Calculated properties

formula, symmetry, system, functional, remark, result, measured
cadmium beryllium sulfide (CdBeS2), "I-42d, no. 122", -, DFT-r2SCAN, -, refractive index n⊥ for polarisation normal to c 2.345; index of refraction for c-polarized light 2.260, -
antifluorite K2Te, -, +1.5% uniaxial strain along [001], DFT (LDA), -, average volume per atom 41.3 A^3/atom, unstrained K2Te (Fm-3m): volume = 45.15 Å³/atom (diffraction)
C9H16B9NO, "P-1, no. 2", -, r2SCAN+rVV10, -, absolute value of the nuclear quadrupole coupling constant of nitrogen 1.94 MHz; highest NQR transition frequency for N 1.89 MHz, -
Tl-2212 (Ba2CaCu2Tl2O8), -, +1.6% uniaxial strain along [100], PBEsol+DMFT, -, maximum dynamically screened moment of a d shell in the paramagnetic state 0.137 Bohr magnetons; maximum equal-time d-shell moment 0.732 Bohr magnetons; m*/m_band 1.464, -
YTe, P-6m2, -, r2SCAN+rVV10, -, volume-normalized absorption cross section of a small nanosphere in water (400–700 nm) 12 μm²/μm³; volume-normalized absorption cross section of a small nanosphere in water (700–1350 nm) 3.3 μm²/μm³, -
Ba-Mn-Ga compound BaMn2Ga9, "P6/mmm, no. 191", -, DFT-r2SCAN, -, ε2 at 3 eV excluding the intraband (Drude) term 19; ε2 at 5 eV excluding the intraband (Drude) term 8.6, -
barium silver scandium fluoride (BaAgScF6), "P-31c, no. 163", -, r2SCAN shifted to the HSE06 gap, -, n⊥c (λ = 589 nm) 1.50; refractive index at 589 nm for light polarized along c 1.49, -
Ag-Ga-Sn compound Ag6GaSn, "P4/mmm, no. 123", -, DFT-r2SCAN, -, second-order elastic constant C11 106 GPa; second-order elastic constant C12 88.6 GPa; second-order elastic constant C13 83.2 GPa; second-order elastic constant C33 107 GPa; second-order elastic constant C44 32.2 GPa; second-order elastic constant C66 36.1 GPa, -
titanium sulfide (Ti2S3), "P-31c, no. 163", -, DFT-HSE06, -, calculated bandgap energy 0.00 eV, -
amorphous Al0.73La0.27O1.147N0.235, -, -, r2SCAN+rVV10, a learned potential made the glass, harmonic specific heat at 100 K 0.193 J g⁻¹ K⁻¹; harmonic specific heat at 150 K 0.301 J g⁻¹ K⁻¹; harmonic specific heat at 200 K 0.393 J g⁻¹ K⁻¹; harmonic specific heat at 250 K 0.466 J g⁻¹ K⁻¹; harmonic specific heat at 300 K 0.523 J g⁻¹ K⁻¹; harmonic specific heat at 400 K 0.600 J g⁻¹ K⁻¹, -
RaSn3Br8, R-3m, -, r2SCAN+rVV10, -, E_hull 90 meV/atom; cohesive energy Ec 3.16 eV atom⁻¹; theoretical density 4.75 g/cc; heat of formation with spin-orbit effects included -1.151 eV atom⁻¹, -
Pb3SnS3Se, R3m, -, DFT-HSE06, -, average volume per atom 26.7 A^3/atom, -
terbium rhodium germanide (Tb5Rh4Ge10), "P4/mbm, no. 127", -, DFT-r2SCAN, -, minimum Rh–Ge interatomic distance 2.43 Å; distance between nearest germanium atoms 2.47 Å; minimum Tb–Ge interatomic distance 2.92 Å, -
Ba-Pd compound BaPd5, "P6/mmm, no. 191", -, DFT-r2SCAN, -, plasma frequency 4.05 eV; rms electron group velocity at EF 3.67 ×10⁵ m/s; product of resistivity and mean free path 11.7 ×10⁻¹⁶ Ω m²; min. plasma freq. 3.65 eV; largest intraband plasma frequency 4.75 eV; electrical resistivity times electron mean free path (ρ·λ) for transport along the best axis 8.21 ×10⁻¹⁶ Ω m², -
Sc2AgGa3, Pmm2, at 12 GPa, DFT-PBEsol, -, min. optical phonon freq. at Γ (imag. as negative) 86.19 cm⁻¹, -
copper mercury tin oxide (Cu2Hg2SnO5), "P-1, no. 2", -, r2SCAN+U+rVV10, -, net spin moment 0.00 Bohr magnetons per atom, -